| Formula | Space group | Case | Functional | Remark | Result | experiment |
|---|---|---|---|---|---|---|
| delafossite silver chromium dioxide | R-3m, No. 166 | - | r2SCAN+U | - | energy above hull 0.0 meV/atom; density 6.63 g/cm³ | density 6850 kg/m³ |
| Y3Rh2Ag | P4/mmm | - | MACE-MPA-0 (machine-learned potential) | - | lowest optical phonon at the zone centre (negative if imaginary) 57.23 cm⁻¹ | - |
| ZrAuIn | P63/mmc | - | PBEsol | - | volume 20.0 Å³ per atom | - |
| NaBeAs | P6_3/mmc, No. 194 | - | HSE06 | - | computed band gap 1.98 eV | - |
| MgRh2TiO6 | R3, No. 146 | - | r2SCAN+U | - | density 5.95 g/cm³; energy above competing phases 59 meV/atom | - |
| 2H-SiC | P63mc | at 300 K | r²SCAN | - | lattice thermal conductivity (a) 500 W/(m K); lattice thermal conductivity (b) 500 W/(m K); lattice thermal conductivity (c) 430 W/(m K) | SiC (6H, P63mc): thermal conductivity 273 W/(m K) (single crystal, along c, 300 K, semi-insulating); SiC (α, P63mc): thermal conductivity 490 W/(m K) (in the basal plane) |
| Y2IrSe5 | C2/m | - | r2SCAN+rVV10 | - | volume 22.7 Å³ per atom | - |
| Cs3Ac3PaS8 | R-3m, No. 166 | - | r2SCAN+rVV10 | - | energy above hull 35 meV/atom; cohesive energy 5.15 eV/atom; density 4.84 g/cm³; formation energy with spin-orbit coupling -2.123 eV/atom | - |
| P3221 SiO2(01-11) on P-3m1 ZrSe2(0001) | - | - | r2SCAN+rVV10 | - | shortest distance across 2.03 Å | - |
| MnGa4 | Im-3m | at 4 GPa | WC | - | density of states within about 0.4 eV of the Fermi level 0.411 states/eV per atom; largest spin moment on one atom 0.972 μB | MnGa4 (Im-3m): ordered moment 0.8 μB (for Mn, at 1.5 K, by neutron powder diffraction, on a polycrystal) |
| La3MgAl2 | P-3m1, No. 164 | - | r²SCAN | - | electrons per atom (filled shells, La 5d) 2.4; band centre from the Fermi level (filled shells, La 5d) -1.49 eV; electrons per atom (filled shells, La 4f) 0.1; band centre from the Fermi level (filled shells, La 4f) -0.81 eV; electrons per atom (filled shells, Al 3p) 2.1; band centre from the Fermi level (filled shells, Al 3p) -1.30 eV | - |
| Tl3Bi2PuS6 | C2/m, No. 12 | - | r2SCAN+rVV10 | - | mean electron effective mass 0.36 electron masses | - |
| Ba2CoMoO6 | Fm-3m, No. 225 | - | r2SCAN+U | - | highest phonon frequency 774 cm-1; mean phonon frequency 304 cm-1; Debye temperature of the mean phonon frequency 582 K; widest phonon gap 100 cm-1; zero point energy 56.4 meV/atom; isochoric specific heat at 298 K 0.387 J/(g K) | - |
| Mg2Cd4S3Se3 | P3m1 | at 4.5 GPa | r²SCAN | - | volume 24.4 Å³ per atom | - |
| GaN(11-20) (P6_3mc) grown on YTaO4(001) (P2/c) | - | - | r2SCAN+rVV10 with HSE06 band edges | - | valence offset (film less substrate) 1.49 eV; conduction offset (film less substrate) -0.944 eV | - |
| MgNi2Bi4 | Cmcm | - | r2SCAN+rVV10 | - | volume 23.9 Å³ per atom | - |
| MoRh6Pt | P4/mmm, No. 123 | - | r²SCAN | - | states at the Fermi level per eV per atom of its element (Mo 4d) 0.64; states at the Fermi level per eV per atom of its element (Rh 4d) 0.97; states at the Fermi level per eV per atom of its element (Pt 5d) 1.07 | - |
| pyrochlore Tl2Pt2O7 | - | - | HSE06 + SOC | - | undoped Seebeck coefficient (900 K) -570 μV/K | - |
| Sn2SeS | Pmn2_1, No. 31 | - | HSE06 | - | computed least direct gap 1.39 eV; computed band gap with spin-orbit coupling 1.01 eV; computed least direct gap with spin-orbit coupling 1.35 eV | - |
| BaCaGa | P4/nmm, No. 129 | - | r²SCAN | - | quadrupole coupling size (Ca) 0.448 MHz; highest NQR line (Ca) 0.096 MHz; field gradient Vzz (Ga) -0.94 ×10²¹ V/m²; field gradient's asymmetry (Ga) 0.00; quadrupole coupling size (Ga) 3.90 MHz; highest NQR line (Ga) 1.95 MHz | - |
| Ca2CuF6 | Cmce, No. 64 | - | r2SCAN+U | - | site moments (Cu) 0.79 μB | - |
| AgCuPtF6 | P4_2nm, No. 102 | - | r2SCAN + SOC | - | valence spin splitting 12 meV; conduction spin splitting 0.00 meV | - |
| ScZr2HgN | P4/mmm, No. 123 | - | LDA | - | lowest optical phonon at the zone centre (negative if imaginary) 104.5 cm⁻¹ | - |
| Fe3Co4Ga | P4/mmm, No. 123 | - | MACE-MPA-0 (machine-learned potential) | - | shear modulus (Hill average) 105.5 GPa; Young's modulus (Hill average) 270.3 GPa; elastic constant C11 377.9 GPa; elastic constant C12 77.21 GPa; elastic constant C13 163.1 GPa; elastic constant C33 285.4 GPa | - |
| BaSc2AgZn | I4mm, No. 107 | - | r²SCAN | without LO-TO splitting | highest zone-center phonon frequency 183 cm⁻¹ | - |
| LaZr2Pt2 | I4/mmm, No. 139 | - | r²SCAN | - | states at the Fermi level 0.69 per eV per atom | - |
| NaHgNpBr6 | P312, No. 149 | - | r2SCAN+U | - | volume 32.0 Å³ per atom | - |
| Hf2TiRh9 | P4/mmm | - | r²SCAN | - | resistivity times mean free path along worst axis 9.76 ×10⁻¹⁶ Ω m² | - |
| Pm-3m SrMg(110) on F-43m ZnS(110) | - | - | r2SCAN+rVV10 | this method failed a lab check: work of separation | work of separation 1.17 J/m² | - |
| Ca2NiSi | R3m, No. 160 | - | r2SCAN+rVV10 | - | plasma frequency 3.73 eV; rms Fermi velocity 4.79 ×10⁵ m/s; resistivity times mean free path 19.2 ×10⁻¹⁶ Ω m²; lowest plasma frequency 2.22 eV; highest plasma frequency 4.29 eV; resistivity times mean free path along best axis 15.4 ×10⁻¹⁶ Ω m² | - |
| AlB2-type holmium diboride | - | - | r²SCAN | - | highest phonon energy 86 meV | - |
| GaAl4Sb5 (110) surface | Imm2, No. 44 | outermost layer a half layer of Ga, subsurface Sb, from the bulk band edges | HSE06 | - | surface ionization energy 5.01 eV | - |